First-principles data

Calculations on Sr5Se4S in I4/mmm (T = 600 K) with r2SCAN+rVV10 yield a κph of 4.7 W/(m K), a monoisotopic lattice thermal conductivity of 4.8 W/(m K), a κph with boundary scattering for 100 nm grains of 3.5 W/(m K), a lattice component of thermal diffusivity of 3.4 mm²/s, a CV of 1.38 MJ/(m³ K) and a heat-capacity-weighted anharmonic phonon linewidth as a percentage of frequency of 2.4.

Calculations on scheelite CaCrO4 (T = 300 K) with DFT-r2SCAN yield a κph of 3.5 W/(m K), a monoisotopic lattice thermal conductivity of 3.5 W/(m K), a κph with boundary scattering for 100 nm grains of 3.0 W/(m K), a lattice component of thermal diffusivity of 1.4 mm²/s, a CV of 2.46 MJ/(m³ K) and a heat-capacity-weighted anharmonic phonon linewidth as a percentage of frequency of 2.5.

Calculations on BaRuTeO6 in P312 (at 600 K) with DFT-r2SCAN yield a lattice thermal conductivity κL in the a direction of 3.3 W/(m K), a lattice thermal conductivity κl in the b direction of 3.3 W/(m K) and a lattice thermal conductivity along the c axis of 1.6 W/(m K).

With DFT-r2SCAN, we obtain for Ca2ZnPN in P2_1/m (T = 600 K) a lattice thermal conductivity κL in the a direction of 2.6 W/(m K), a lattice thermal conductivity κl in the b direction of 3.3 W/(m K) and a lattice thermal conductivity along the c axis of 1.8 W/(m K).

With r2SCAN+U, we obtain for MnGa2MoO6 in C2/c (T = 300 K) a κph of 11 W/(m K), a monoisotopic lattice thermal conductivity of 11 W/(m K), a κph with boundary scattering for 100 nm grains of 5.7 W/(m K), a lattice component of thermal diffusivity of 3.9 mm²/s, a CV of 2.69 MJ/(m³ K) and a heat-capacity-weighted anharmonic phonon linewidth as a percentage of frequency of 1.5.

With DFT-r2SCAN, we obtain for Ba3In2O6 in I4/mmm (T = 300 K) a lattice thermal conductivity κL in the a direction of 2.7 W/(m K), a lattice thermal conductivity κl in the b direction of 2.7 W/(m K) and a lattice thermal conductivity along the c axis of 1.9 W/(m K).

With DFT-r2SCAN, we obtain for ZrS2 in P2_1/m (T = 300 K) a κph of 9.6 W/(m K), a monoisotopic lattice thermal conductivity of 9.9 W/(m K), a κph with boundary scattering for 100 nm grains of 5.8 W/(m K), a lattice component of thermal diffusivity of 5.3 mm²/s, a CV of 1.81 MJ/(m³ K) and a heat-capacity-weighted anharmonic phonon linewidth as a percentage of frequency of 1.0. As measured, ZrS2 (P-3m1) has a thermal conductivity of 2.22 W/(m K).

Calculations on ScGa2MoO6 in C2/c (T = 300 K) with r2SCAN+U yield a lattice thermal conductivity κL in the a direction of 16 W/(m K), a lattice thermal conductivity κl in the b direction of 19 W/(m K) and a lattice thermal conductivity along the c axis of 26 W/(m K).

Calculations on Ag2Ga2TeSe3 in C2 (T = 300 K) with r2SCAN+rVV10 yield a κph of 0.65 W/(m K), a monoisotopic lattice thermal conductivity of 0.66 W/(m K), a κph with boundary scattering for 100 nm grains of 0.58 W/(m K), a lattice component of thermal diffusivity of 0.42 mm²/s, a CV of 1.54 MJ/(m³ K) and a heat-capacity-weighted anharmonic phonon linewidth as a percentage of frequency of 5.3.

Calculations on AgZnGaSe3 in Cm (T = 300 K) with r2SCAN+rVV10 yield a lattice thermal conductivity κL in the a direction of 1.7 W/(m K), a lattice thermal conductivity κl in the b direction of 2.3 W/(m K) and a lattice thermal conductivity along the c axis of 1.6 W/(m K).

Calculations on Al2TiBr8 in Pnnm (at 300 K) with r2SCAN+U+rVV10 yield a κph of 0.65 W/(m K), a monoisotopic lattice thermal conductivity of 0.65 W/(m K), a κph with boundary scattering for 100 nm grains of 0.57 W/(m K), a lattice component of thermal diffusivity of 0.52 mm²/s, a CV of 1.26 MJ/(m³ K) and a heat-capacity-weighted anharmonic phonon linewidth as a percentage of frequency of 3.2.

With r2SCAN+rVV10, we obtain for CdSnSbAs in I2_12_12_1 (T = 300 K) a lattice thermal conductivity κL in the a direction of 4.6 W/(m K), a lattice thermal conductivity κl in the b direction of 4.9 W/(m K) and a lattice thermal conductivity along the c axis of 4.3 W/(m K).

Calculations on CdBeTe2 in Cm (T = 600 K) with r2SCAN+rVV10 yield a κph of 2.6 W/(m K), a monoisotopic lattice thermal conductivity of 2.6 W/(m K), a κph with boundary scattering for 100 nm grains of 1.6 W/(m K), a lattice component of thermal diffusivity of 1.8 mm²/s, a CV of 1.45 MJ/(m³ K) and a heat-capacity-weighted anharmonic phonon linewidth as a percentage of frequency of 2.6.

Calculations on Y2VO4(AsO4) in I-4m2 (T = 300 K) with DFT-r2SCAN yield a lattice thermal conductivity κL in the a direction of 8.4 W/(m K), a lattice thermal conductivity κl in the b direction of 8.4 W/(m K) and a lattice thermal conductivity along the c axis of 12 W/(m K).

With r2SCAN+rVV10, we obtain for TiS3 in P2_1/m (T = 300 K) a lattice thermal conductivity κL in the a direction of 7.7 W/(m K), a lattice thermal conductivity κl in the b direction of 16 W/(m K) and a lattice thermal conductivity along the c axis of 1.8 W/(m K). When it is measured, the thermal conductivity is 3.5 W/(m K) (polycrystal, 95% dense, laser flash diffusivity from 323 K) and the thermal conductivity is 3.7 W/(m K) (polycrystal, 95% dense, 325 K, laser flash diffusivity).

With DFT-r2SCAN, we obtain for Zn2Te3O8 in C2/c (T = 300 K) a κph of 1.8 W/(m K), a monoisotopic lattice thermal conductivity of 1.8 W/(m K), a κph with boundary scattering for 100 nm grains of 1.5 W/(m K), a lattice component of thermal diffusivity of 0.83 mm²/s, a CV of 2.21 MJ/(m³ K) and a heat-capacity-weighted anharmonic phonon linewidth as a percentage of frequency of 3.7.

With r2SCAN+U, we obtain for LiNbO3-type MnTiO3 (T = 300 K) a lattice thermal conductivity κL in the a direction of 7.5 W/(m K), a lattice thermal conductivity κl in the b direction of 7.5 W/(m K) and a lattice thermal conductivity along the c axis of 7.4 W/(m K).

With r2SCAN+rVV10, we obtain for Sr5Si2P6 in Pbam (at 600 K) a lattice thermal conductivity κL in the a direction of 1.3 W/(m K), a lattice thermal conductivity κl in the b direction of 1.1 W/(m K) and a lattice thermal conductivity along the c axis of 2.7 W/(m K).

Calculations on CaBi2S4 in Pnma (T = 300 K) with r2SCAN+rVV10 yield a lattice thermal conductivity κL in the a direction of 1.1 W/(m K), a lattice thermal conductivity κl in the b direction of 2.4 W/(m K) and a lattice thermal conductivity along the c axis of 1.0 W/(m K).

With r2SCAN+rVV10, we obtain for CsNdS2 in R-3m (at 300 K) a lattice thermal conductivity κL in the a direction of 3.8 W/(m K), a lattice thermal conductivity κl in the b direction of 3.8 W/(m K) and a lattice thermal conductivity along the c axis of 2.6 W/(m K).

Calculations on FeAu3O6 in C2/m (at 300 K) with r2SCAN+U yield a lattice thermal conductivity κL in the a direction of 18 W/(m K), a lattice thermal conductivity κl in the b direction of 20 W/(m K) and a lattice thermal conductivity along the c axis of 14 W/(m K).

Calculations on La2GeO4(CO3) in P-1 (at 300 K) with DFT-r2SCAN yield a lattice thermal conductivity κL in the a direction of 2.5 W/(m K), a lattice thermal conductivity κl in the b direction of 2.2 W/(m K) and a lattice thermal conductivity along the c axis of 2.2 W/(m K).

Calculations on BaSrMn2O5 in P4/mmm (T = 300 K) with r2SCAN+U yield a lattice thermal conductivity κL in the a direction of 10 W/(m K), a lattice thermal conductivity κl in the b direction of 10 W/(m K) and a lattice thermal conductivity along the c axis of 5.7 W/(m K).

With DFT-r2SCAN, we obtain for LaSc3(BO3)4 in C2/c (at 600 K) a κph of 2.0 W/(m K), a monoisotopic lattice thermal conductivity of 2.0 W/(m K), a κph with boundary scattering for 100 nm grains of 1.9 W/(m K), a lattice component of thermal diffusivity of 0.62 mm²/s, a CV of 3.16 MJ/(m³ K) and a heat-capacity-weighted anharmonic phonon linewidth as a percentage of frequency of 4.6.